DFT results

## CsCl-type PuRu in Pm-3m, no. 221
r²SCAN results
B0: 126 GPa

## Be3CdZn2Te6 in P3m1, no. 156
PBEsol results
average volume per atom: 25.9 Å³/atom

## Nb4Ni5Si3 in P2_1/m, no. 11
r²SCAN results
formation energy: -0.64 eV per atom

## CsKCuBrCl6 in I-4m2, no. 119
PBEsol results
remark: doubtful: the cell and its end members may not have kept one structure
ΔE_mix vs. I4/mmm Cs2CuBrCl6 and I4/mmm K2CuBrCl6: 1.171 meV per atom

## MgSnP2(101) surface in I-42d, no. 122, outermost layer a half-occupied layer of P, subsurface Mg, P and Sn, from the bulk band edges
r²SCAN results
surface ionization potential (IP): 4.95 eV

## ordered Zr0.5Ti0.5Se2 in P2/m, no. 10, substitutional bismuth on the selenium site (next to 2 Ti and 1 Zr), with 6.25% bismuth
HSE06+D3(BJ) results
near-Fermi-level density of states (DOS, window half-width ≈ 0.4 eV): 0.224 states/eV per atom

## LaGe3 in Cmcm
r²SCAN results
mean net atomic charge of La from Bader analysis: 1.44 e
mean net atomic charge of Ge from Bader analysis: -0.48 e

## Ca2LaAg2 in P4/mbm, no. 127
r²SCAN results
G: 16.3 GPa
E: 42.8 GPa
negative ratio of transverse to axial strain: 0.31
ρ: 4.91 g/cm3
modulus of hydrostatic compression: 37.5 GPa
A^U: 0.36

## CaAu6Al3 in P1, no. 1
r²SCAN results
average volume per atom: 19.2 Å³/atom

## CuHg2AlTe4 in Pmn2_1, no. 31, uniaxially strained by -3% along [100]
EV93 results
onset energy of strong light absorption (abs. coeff. 10/μm): 1.744 eV
R(589 nm): 38.42 %
n at 589 nm: 3.824
extinction coefficient at 589 nm: 1.253
n at 193 nm: 1.484
extinction coefficient at 193 nm: 2.113

## LiZrSe2 in P-3m1, no. 164
r2SCAN+D3(BJ) results
near-Fermi-level density of states (DOS, window half-width ≈ 0.2 eV): 0.390 states/eV per atom
mean Fermi velocity ⟨vF⟩: 5.379 10⁵ m/s

## CrO2 (chromium(IV) oxide) in Pbcn, no. 60
r²SCAN results
calculated electronic band gap: 0.00 eV

## TiNbFe4 in F-43m, no. 216, neutral iron on the niobium site, 24-site supercell
r²SCAN results
remark: doubtful
near-Fermi-level density of states (DOS, window half-width ≈ 0.4 eV): 0.783 states/eV per atom
spin polarisation of the electronic states near the Fermi level: -4.04 %
total magnetization of the cell: 33.74 Bohr magnetons
maximum atom-resolved spin moment: 3.195 Bohr magnetons

## BaSbSe2F in P-1, no. 2, at 300 kelvin
r2SCAN+rVV10 results
lattice thermal conductivity: 1.1 W m⁻¹ K⁻¹
lattice thermal conductivity without isotope scattering: 1.1 W m⁻¹ K⁻¹
polycrystalline lattice thermal conductivity (100 nm grain size): 0.90 W m⁻¹ K⁻¹
thermal diffusivity due to phonons: 0.76 mm²/s
isochoric heat capacity Cv: 1.46 MJ/(m³ K)
specific-heat-weighted anharmonic phonon linewidth in percent of frequency: 2.2

## Pd6Au2B in Fm-3m, no. 225
r²SCAN results
elastic constant C11: 215 GPa
elastic constant C12: 152 GPa
elastic constant C44: 51.6 GPa

## Zr4SnS8 in R-3m, no. 166
r²SCAN results
per-atom electron population of the occupied Zr(4d) states: 2.7
per-atom electron population of the occupied Sn(5s) states: 1.9
occupied Sn 5s band center relative to the Fermi level: -6.52 eV
per-atom electron population of the occupied Sn(5p) states: 1.4
per-atom electron population of the occupied S(3p) states: 4.6
occupied S 3p band center relative to the Fermi level: -4.05 eV

## C14H13ClHgN4O3 in Cc, no. 9
r2SCAN+rVV10 results
per-atom electron population of the occupied Hg(5d) states: 9.8
centre of gravity of the occupied Hg 5d states with respect to the top of the valence band: -6.76 eV
per-atom electron population of the occupied C(2p) states: 2.8
centre of gravity of the occupied C 2p states with respect to the top of the valence band: -5.33 eV
per-atom electron population of the occupied O(2p) states: 4.4
centre of gravity of the occupied O 2p states with respect to the top of the valence band: -4.48 eV

## Hf2TiIr2In3 in Amm2
r²SCAN results
per-atom electron population of the occupied Hf(5d) states: 3.0
occupied Hf 5d band center relative to the Fermi level: -3.08 eV
per-atom electron population of the occupied Ti(3d) states: 2.8
occupied Ti 3d band center relative to the Fermi level: -2.31 eV
per-atom electron population of the occupied Ir(5d) states: 7.9
occupied Ir 5d band center relative to the Fermi level: -3.51 eV

## U20Si16C3 in P6/mmm, C 1s core level, reference: graphite, in space group 194
r²SCAN results
XPS binding energy referenced to EF: 281.68 eV
core-level shift: -2.72 eV
initial-state CLS: -1.17 eV
screening contribution to ΔEB: -1.55 eV

## K2NiF4-type Ca2SiO4 in I4/mmm, Fe on Ca's site
r2SCAN with HSE06 band edges results
ε(+1/+2) − Ev: 0.60 eV
Ec − ε(+1/+2): 5.53 eV
ε(0/+1) − Ev: 2.40 eV
Ec − ε(0/+1): 3.73 eV
ε(−1/0) − Ev: 4.40 eV
Ec − ε(−1/0): 1.72 eV

## wurtzite CoO in P63mc
r2SCAN+U results
lattice vibrational free energy at 50 K: 59 meV per atom
lattice vibrational free energy at 100 K: 57 meV per atom
lattice vibrational free energy at 200 K: 47 meV per atom
lattice vibrational free energy at 298 K: 28 meV per atom
lattice vibrational free energy at 600 K: -66 meV per atom
lattice vibrational free energy at 1000 K: -248 meV per atom

## ZrTeSeS in P21/m
r2SCAN+rVV10 results
G: 23.7 GPa
E: 59.1 GPa
negative ratio of transverse to axial strain: 0.25
ρ: 5.58 g/cm3
modulus of hydrostatic compression: 34.4 GPa
A^U: 1.8

## CsCuHgSiTe4 in P3_1, no. 144, temperature: 300
Boltzmann equation in PET-MAD, on a structure that the potential relaxed and DFT didn't results
coherence fraction κC/κL at 300 K (MLIP, BTE): 42.32 %
four-phonon scattering fraction for heat-carrying phonons at 300 K (BTE, MLIP): 14.9 %
Λ50 at 300 K (phonon BTE, MLIP): 17.8 nm
BTE-calculated a-axis lattice thermal conductivity κL at T = 300 K using a machine learning potential (MLP): 0.33 W m⁻¹ K⁻¹
MLIP-BTE κl ∥ b at 300 K: 0.33 W m⁻¹ K⁻¹
lattice thermal conductivity along the c axis at 300 K (BTE, MLIP): 0.39 W m⁻¹ K⁻¹

## La4AuGa in P4/mmm, no. 123
r2SCAN+SOC results
formation energy: -0.47 eV per atom

## ordered In0.8Ga0.2P0.8Sb0.2 in Imm2, no. 44
PET-OMat-S+D3(BJ) (machine-learned potential) results
average volume per atom: 26.1 Å³/atom

## HfReSn2S8 in C2/m, no. 12
LDA results
formation energy: -0.81 eV per atom

## La2Pt3InGa4 in P-4m2, no. 115
r²SCAN results
G: 32.5 GPa
E: 89.1 GPa
negative ratio of transverse to axial strain: 0.37
ρ: 10.3 g/cm3
modulus of hydrostatic compression: 113 GPa
A^U: 0.88

## Mg3TaO5 in Cm
r²SCAN results
formation energy: -2.90 eV per atom

## rutile tungsten(IV) oxide in P4_2/mnm, no. 136, pressure: 3 GPa
PBEsol results
average volume per atom: 10.8 Å³/atom
expt.: WO2 (P21/c) at ambient pressure: volume 11.09 Å³/atom (diffraction)

## ZrNb2Tc3 in P4/mmm, no. 123
r²SCAN results
absorption cross section per particle volume (C_abs/V) for a small sphere immersed in water, 400 to 700 nm: 7.1 μm²/μm³
absorption cross section per particle volume (C_abs/V) for a small sphere immersed in water, 700 to 1350 nm: 4.2 μm²/μm³

## CsBe2Cl5 in C2, no. 5
r2SCAN+rVV10 shifted to the HSE06 gap results
E_onset (direct absorption, α = 1/μm): 7.79 eV
calculated absorption onset relative to the band gap: 0.41 eV
E_onset (direct absorption, α = 10/μm): 8.15 eV
direct optical absorption coefficient α at λ = 589 nm: 0.00 per μm
ideal solar cell efficiency for a 0.5 μm thick absorber with direct absorption only: 0.0 %

## Tb/Ga2AsP (001) interface
r2SCAN with HSE06 band edges results
remark: this method failed a lab check: a barrier's change between two contacts on one III–V crystal; this method failed a lab check: a barrier's change between two nitrides or other such compounds on Si or Ge; 4f levels left out
Schottky barrier to the conduction band: 0.56 eV
Schottky barrier to the valence band: 1.24 eV